Calculated properties

We ran r²SCAN on the Mg-W pair (Mg_Hf–W_Hf) in m-hafnia and found that its complex binding energy (isolated defects minus complex) for Mg_Hf[2-] + W_Hf[2+] → (Mg_Hf-W_Hf)[0] is 1.15 eV, its complex binding energy (isolated defects minus complex) for Mg_Hf[2-] + W_Hf[1+] → (Mg_Hf-W_Hf)[1-] is 0.67 eV, its complex binding energy (isolated defects minus complex) for Mg_Hf[2-] + W_Hf[0] → (Mg_Hf-W_Hf)[2-] is 0.16 eV and its complex binding energy (isolated defects minus complex) for Mg_Hf[2-] + W_Hf[1-] → (Mg_Hf-W_Hf)[3-] is -0.27 eV.
When tetragonal Rh₅WMg₂B₂ (space group #127) is calculated with r²SCAN, the interband part of Im ε(ω) at a photon energy of 3 eV is 17 and the interband part of Im ε(ω) at a photon energy of 5 eV is 9.0.
We ran HSE on RhSn2 (space group Cmce) (-2% uniaxial strain along [100]) and found that its atomic volume is 20.1 Å³ per atom. In the lab, unstrained RhSn2 (I4/mcm) shows a volume of 19.25 Å³/atom (diffraction).
When tetragonal Bi₂MoTi₅ (space group #139) is calculated with r²SCAN, the net magnetic moment μ is 0.00 μ_B/atom.
When the (110) face of tetragonal AlNaKCsH₂F₄ (space group #119) is calculated with r2SCAN+rVV10, the E_surf is 0.46 J/m^2.
We ran HSE on the Al-C pair (Al_C–Cᵢ) in cubic diamond (carbon) (remark: Al_C–C_i(+2) has rearranged away from the named sites) and found that its complex binding energy (isolated defects minus complex) for Al_C[1+] + Cᵢ[1+] → (Al_C-Cᵢ)[2+] is 4.26 eV.
When MgNiO2 (space group R-3m) is calculated with r²SCAN, the bulk modulus is 191 GPa.
When Heusler Co₂MnGe is calculated with r2SCAN+SOC, the net magnetic moment μ is 1.26 μ_B/atom. Measurements on it find a saturation moment per atom of 1.246 μB (L21 Heusler, 5 K, SQUID magnetometry).
We ran DD-r2SCANH on orthorhombic Au₂RbCsO₄ (space group #38) (at a pressure of 3 GPa) and found that its calculated min. direct gap is 5.097 eV.
We ran HSE on hafnon (hafnium orthosilicate) (biaxially strained by +1% in the (110) plane) and found that its a is 6.587 Å, its c is 6.019 Å, its density is 6.884 g cm⁻³, its nearest-neighbor distance averaged over all atoms is 1.709 Å, its min. O–1NN distance is 1.626 Å and its maximum first-shell bond length around oxygen is 1.626 Å. When unstrained HfSiO4 (tetragonal, I41/amd) is measured, the density is 7 g/cm³ (298 K). When unstrained HfSiO4 (zircon, I41/amd) is measured, a = 6.572, c = 5.963 Å.
We ran r²SCAN on tetragonal Ga₂Mo₅Ti (space group #115) and found that its calculated E_g is 0.00 eV.
When NaRa2PuO6 (space group Fm-3m) is calculated with r2SCAN+U, the calculated E_g is 2.33 eV.
We ran PET-OMat-S (machine-learned potential) on monoclinic Zn₂Cs₂STe₂ (space group #12) and found that its enthalpy of formation is -0.85 eV atom⁻¹.
When hexagonal platinum(IV) sulfide (PtS₂) (space group #186) is calculated with r2SCAN+rVV10, the √⟨u²⟩ per Cartesian component for Pt at 0 K is 0.027 Å and the √⟨u²⟩ per Cartesian component for S at 0 K is 0.045 Å.
When electrons in BaPdS2 (space group Cmcm) is calculated with HSE06 with spin–orbit coupling, the maximum power factor per unit relaxation time (PF/τ) for Seebeck magnitudes ≥ 100 μV/K at 300 K is 3.1 ×10¹⁰ W/(m K² s).
We ran r2SCAN+rVV10 on cubic osmium ditelluride (OsTe₂) (space group #205) and found that its enthalpy of formation is -0.15 eV atom⁻¹.
When FrTiVF6 (space group Imma) is calculated with r2SCAN+U, the saturation magnetization is 0.31 T.
When cubic Ir₆La₄O₁₉ (space group #197) is calculated with r²SCAN, the spin splitting between the valence band edges is 0.05 eV and the energy separation between the spin-up and spin-down conduction band minima is 0.01 eV.
We ran r2SCAN with HSE06 band edges on interstitial Ta in T-YTaO4 (space group I41/a) (in the growth that favours it most) (remark: further charges may be stable) and found that its defect formation energy at the valence band maximum (q = +5) is -13.02 eV, its defect formation energy at the valence band maximum (q = +4) is -10.23 eV, its defect formation energy at the valence band maximum (q = +3) is -7.16 eV, its defect formation energy at the valence band maximum (q = +2) is -3.30 eV, its defect formation energy at the valence band maximum (q = +1) is 0.46 eV and its defect formation energy at the valence band maximum (q = 0) is 5.16 eV.
We ran r²SCAN on triclinic lithium perrhenate (LiReO₄) (space group #2) and found that its hull distance is 0.0 meV per atom, its cohesion energy is 5.41 eV atom⁻¹, its density is 4.95 g cm⁻³ and its heat of formation with spin-orbit effects included is -1.986 eV atom⁻¹. Experimentally, it has a density of 4.81 g/cm³. Experimentally, LiReO4 (phase not stated) has a formation enthalpy of -1060.4 kJ/mol, or -1.8317 eV/atom (298.15 K).
When hexagonal Co₃Zn₂O₈ (space group #186) is calculated with r2SCAN+U, the principal EFG component V_zz at the Co site is -12.5 ×10²¹ V/m², the electric field gradient asymmetry η at the cobalt nucleus is 0.03, the abs(C_Q) for Co is 127 MHz and the highest Co NQR frequency is 27.2 MHz.
We ran DSH on rhombohedral KLaSeTe (space group #160) (fixed LaTlSeTe cell) and found that its calculated E_g is 2.90 eV.
We ran r2SCAN shifted to the HSE06 gap on tetragonal BeCa₃ON₂ (space group #123) and found that its calculated excess of the optical onset over the energy gap is 0.72 eV, its direct absorption onset at α = 10 μm⁻¹ is 3.59 eV, its direct absorption coefficient at 589 nm is 0.00 per μm and its η_max of an ideal 0.5 μm thick solar cell (direct transitions only) is 3.4 %.
We ran HSE on triclinic C₁₀H₆Cl₄GaNSe₂ (space group #2) and found that its calculated minimum direct energy gap is 1.84 eV and its calculated E_g^SOC is 1.73 eV.